Computed values

monoclinic Sn₆TaOF₁₅ (space group Cc, No. 9)
functional: r2SCAN
electron effective mass mn* (density of states): 21 m₀
effective density of states in the conduction band at 300 K: 2.4e+21 cm^-3
energy separation between the two lowest conduction bands: 0.00 eV
hole effective mass: 4.6 m₀
mdh*: 6.2 m₀
effective valence band density of states (300 K): 3.9e+20 cm^-3

monoclinic Y₂Mg₃Au₂ (space group C2/m, No. 12)
functional: r2SCAN
incompressibility: 68 GPa

monoclinic Sr₂ZnPBi (space group P2₁/m, No. 11)
functional: r2SCAN
minimum optical phonon frequency ω_min at the Γ point (imaginary modes negative): 40.86 cm-1
directionally averaged lattice thermal conductivity κL at 300 K: 1.727 W/m·K
average κL at 300 K (isotopically pure): 1.737 W/m·K

C14H30Cl2N4O8 (space group P1), at 3 GPa
functional: LDA
theoretical Eg^dir: 4.365 eV

cerussite (lead carbonate)
functional: r2SCAN
frequency of the strongest IR mode: 1413 cm-1
highest infrared intensity among the vibrational modes: 1510 km/mol
sum of IR intensities: 4010 km/mol
maximum polar-mode LO frequency ωLO: 1508 cm-1

C7H5CuN5O3 (space group P-1)
functional: r²SCAN+rVV10 shifted to the HSE06 gap
direct absorption onset at α = 1 μm⁻¹: 4.24 eV
theoretical onset energy in excess of the band gap Eg: 0.22 eV
direct absorption onset at α = 10 μm⁻¹: 4.99 eV
absorption coefficient at 589 nm from direct transitions: 0.00 per μm
ideal PCE at 0.5 μm absorber thickness (direct transitions only): 0.0 %

Ba3Mg2As4 (space group C2/m), (010) surface, 4.5 Å film
functional: HSE06
surface electron affinity χ: 1.88 eV

orthorhombic Rb₅CuO₂(CO₃) (space group Pmm2, No. 25)
functional: r2SCAN
ΔE_hull: 42 meV/atom
E_coh per atom: 3.92 eV per atom
mass per unit volume: 3.42 g/cm3

Ta2CoRu5B2 (space group P4/mbm)
functional: r2SCAN
shortest Ru–B bond length: 2.16 angstrom
shortest Co–Ru bond length: 2.55 angstrom
shortest Ta–B bond length: 2.58 angstrom

orthorhombic ZrPd₂Si₂ (space group Cmc2₁, No. 36)
functional: r2SCAN
per-atom electron population of the occupied Zr(4d) states: 3.1
centroid of the occupied Zr 4d PDOS (EF = 0): -2.34 eV
per-atom electron population of the occupied Pd(4d) states: 9.2
centroid of the occupied Pd 4d PDOS (EF = 0): -4.32 eV
per-atom electron population of the occupied Si(3p) states: 2.9
centroid of the occupied Si 3p PDOS (EF = 0): -4.12 eV

trigonal Tl₂Ba₃PuO₉ (space group P-3m1, No. 164)
functional: r²SCAN shifted to the HSE06 gap
theoretical onset energy in excess of the band gap Eg: 0.68 eV
direct absorption onset at α = 10 μm⁻¹: 2.95 eV
absorption coefficient at 589 nm from direct transitions: 0.80 per μm
ideal PCE at 0.5 μm absorber thickness (direct transitions only): 12.1 %

trigonal Rb₆Sn₃Cl₁₄ (space group P3, No. 143)
functional: r²SCAN+rVV10
per-atom electron population of the occupied Rb(4p) states: 6.0
occupied Rb 4p band center relative to the valence band maximum: -9.70 eV
per-atom electron population of the occupied Sn(5s) states: 1.6
occupied Sn 5s band center relative to the valence band maximum: -5.31 eV
per-atom electron population of the occupied Sn(5p) states: 1.5
per-atom electron population of the occupied Cl(3p) states: 5.6

orthorhombic Mg₂HgS₃ (space group Cmc2₁, No. 36), temperature: 600, bands: hse06, carriers: electrons, doping: 19
functional: strained cells' stresses (r²SCAN+rVV10)
longitudinal elastic constant supplied to AMSET: 84 GPa

rock-salt strontium oxide (space group Fm-3m, No. 225), ε_[111] = -0.8%, uniaxial
functional: rev-vdW-DF2
volume: 17.5 Å³/atom
experiment: unstrained SrO (Fm-3m): volume 17.01 Å³/atom (diffraction)

rhombohedral Sr₂ScTeO₆ (space group R-3, No. 148)
functional: r2SCAN
hyperbolic window width: 0.00 eV
mean interband ε″ (800–2500 nm): 0.00

monoclinic LiPb₂PtO₆ (space group P2₁/c, No. 14)
functional: r2SCAN
volume: 12.2 Å³/atom

rhombohedral Sr₃Lu₄O₉ (space group R3, No. 146)
functional: SevenNet-0 (machine-learned potential)
elastic modulus C44: 40.53 GPa
Poisson's ratio from the Hill-averaged bulk and shear moduli: 0.302
longitudinal sound speed in the polycrystalline material: 5.024 km s⁻¹
isotropic aggregate VS: 2.675 km s⁻¹
Debye temperature from elastic constants: 356.9 K

monoclinic ordered Sn₀.₈Ge₀.₂Te (space group C2/m, No. 12), neutral Li interstitial (Liᵢ), supercell size: 30 atoms
functional: r2SCAN
maximum host-atom displacement Δr_max: 0.288 angstrom

triclinic C₁₇H₉Cl₂NO₃Zn (space group P-1, No. 2)
functional: r²SCAN+rVV10
volume: 10.8 Å³/atom

monoclinic Al₂Te₅ (space group C2/m, No. 12), (20-1) slab, terminated by Te over Te and Al, from the bulk band edges
functional: r²SCAN+rVV10
surface electron affinity χ: 3.80 eV

cubic ZrIrBi (space group F-43m, No. 216)
functional: LDA
mh* (harmonic average over directions): 0.226 m₀
Voigt–Reuss–Hill shear modulus: 64.20 GPa
Hill-averaged Young's modulus: 169.5 GPa
elastic modulus C11: 244.0 GPa
elastic modulus C12: 114.0 GPa

monoclinic NaAgCuF₅ (space group C2/c, No. 15)
functional: r²SCAN shifted to the HSE06 gap
refractive index n (λ → ∞): 2.79
clamped-ion dielectric permittivity ε(∞): 7.77
long-wavelength Δn: 1.357
birefringence at a wavelength of 589 nm: 1.253
direct absorption onset at α = 1 μm⁻¹: 1.04 eV
theoretical onset energy in excess of the band gap Eg: 0.03 eV

orthorhombic Nd₃OsO₇ (space group Cmcm, No. 63)
functional: r2SCAN
remark: 4f levels left out; 4f moments left out
rate of change of the band gap with pressure: -13.7 meV/GPa
theoretical change in band gap per unit volumetric strain: 1.84 eV
theoretical hydrostatic deformation potential of the lowest direct gap (dE/d ln V): 1.67 eV
logarithmic volume derivative of the magnetic moment: 0.00
bulk modulus: 134 GPa

trigonal RbTlB₂Cl₈ (space group P-3, No. 147)
functional: r²SCAN+rVV10
mean atoms-in-molecules (AIM) basin volume for Rb: 28.6 Å3
mean atoms-in-molecules (AIM) basin volume for Tl: 31.5 Å3
mean atoms-in-molecules (AIM) basin volume for B: 2.5 Å3
mean atoms-in-molecules (AIM) basin volume for Cl: 29.6 Å3

hexagonal Sc₃Au₂Al₃ (space group P-62m, No. 189)
functional: r2SCAN
N(EF) with SOC: 0.51 per eV per atom

Mo4CuPt3 (space group Amm2)
functional: PBEsol
minimum optical phonon frequency ω_min at the Γ point (imaginary modes negative): 97.33 cm-1
electron-phonon coupling parameter: 0.405
conduction-electron mean free path at 300 K: 4.869 nm

LiH2C5O4 (space group P-1)
functional: r2SCAN
elastic shear modulus: 11.4 GPa
tensile modulus: 28.4 GPa
Poisson coefficient: 0.25
mass per unit volume: 1.76 g/cm3
bulk modulus: 11.9 GPa
universal anisotropy factor AU: 5.9

C9H13NO6S (space group P21)
functional: r²SCAN+rVV10
nitrogen electric field gradient (Vzz): 2.81 ×10²¹ V/m²
ηQ(N): 0.26
N quadrupolar coupling constant CQ (absolute value): 1.39 MHz
highest ν_NQR(N): 1.13 MHz
sulfur electric field gradient (Vzz): 2.08 ×10²¹ V/m²
ηQ(S): 0.53

rhombohedral InSnSe (space group R-3m, No. 166)
functional: r²SCAN+D3(BJ)
volume: 31.7 Å³/atom

rhombohedral Ta₂Nb₃Mo₂ (space group R-3m, No. 166)
functional: r2SCAN
critical temperature Tc (Coulomb pseudopotential μ* = 0.10): 5.3 K
critical temperature Tc (Coulomb pseudopotential μ* = 0.16): 2.5 K

Ni(ClO4)2 (space group R-3), at 300 K
functional: r²SCAN+rVV10
90% quantile of the κL-weighted phonon frequency distribution for a 100 nm grain size: 198 cm-1

tetragonal Sr₂RuNbO₆ (space group P4/mmm, No. 123)
functional: r2SCAN
net spin moment: 0.12 μ_B/atom